Simulation summary

Task: estimate the r2SCAN result for U2Pd2Sn (space group P4/mbm).
Answer: density ρ 11.77 g cm⁻³, energy above the convex hull of competing phases 27 meV per atom, crystal binding energy relative to isolated atoms 4.98 eV/atom and density of states at the Fermi energy 1.00 per eV per atom

Q: What does Boltzmann equation in r2SCAN give for LiScO2 (space group I41/amd) (temperature: 300)?
A: The mean fractional phonon linewidth at T = 300 K from r²SCAN Boltzmann transport calculations is 8.1 %.

Q: What does the Bethe-Salpeter equation (on r2SCAN's bands) give for ZrAg₂Cl₆ (space group P-31m)?
A: The Eb^BSE (lowest singlet exciton) is 0.649 eV, the energy of the first bright exciton relative to the lowest singlet exciton is 96 meV, the total oscillator strength density of the lowest-lying bright exciton is 0.73 per nm³ and the singlet–triplet energy gap ΔEST is 58.5 meV.

Q: What does PBEsol give for Ag (space group Fm-3m) (+1.5% biaxial strain in the (001) plane)?
A: The ab-plane ρ × λ is 8.374 10⁻¹⁶ Ω m², the out-of-plane (c-axis) ρλ product is 8.449 10⁻¹⁶ Ω m², the E(ε) − E(0) is 1.296 meV per atom and the average in-plane stress (σxx + σyy)/2 (tensile > 0) is 1.233 GPa.

Q: What does r2SCAN give for Al₂CaGe₂ (space group P-3m1)?
A: The average volume per atom is 21.5 Å³ per atom.
In experiments on Al2CaGe2 (P-3m1), the volume is 21.68 Å³/atom (293 K, diffraction).

Task: estimate the r2SCAN, averaged at 300 K result for YH₂Se₂Br (space group P2₁/m).
Answer: average hole effective mass 0.90 m₀

Task: estimate the r2SCAN result for InNi₂Tm₄Ge₄ (space group C2/m) (remark: 4f moments left out).
Answer: net spin moment 0.00 μB/atom

Q: What does LDA (VWN) give for InScYN₃ (space group I4mm)?
A: The CBM effective mass is 0.27 m₀.

Q: What does r2SCAN give for TiGa2 (space group Cmcm)?
A: The density ρ is 6.54 g cm⁻³, the crystal binding energy relative to isolated atoms is 3.84 eV/atom and the density of states at the Fermi energy is 0.604 per eV per atom.

Q: What does r2SCAN give for Al₄GaCo₂ (space group C2/m)?
A: The density ρ is 5.03 g cm⁻³, the energy above the convex hull of competing phases is 33 meV per atom, the crystal binding energy relative to isolated atoms is 4.15 eV/atom and the density of states at the Fermi energy is 0.28 per eV per atom.

Q: What does PET-OMAD-S (machine-learned potential) give for cubic SrCl₂ (under 1 GPa pressure)?
A: The average volume per atom is 26.8 Å³ per atom.
In the lab, SrCl2 (Fm-3m) at ambient pressure shows a volume of 28.30 Å³/atom (diffraction).

Task: estimate the r2SCAN result for cubic NbEuO₃.
Answer: density ρ 7.42 g cm⁻³, energy above the convex hull of competing phases 35 meV per atom, crystal binding energy relative to isolated atoms 6.47 eV/atom and density of states at the Fermi energy 0.28 per eV per atom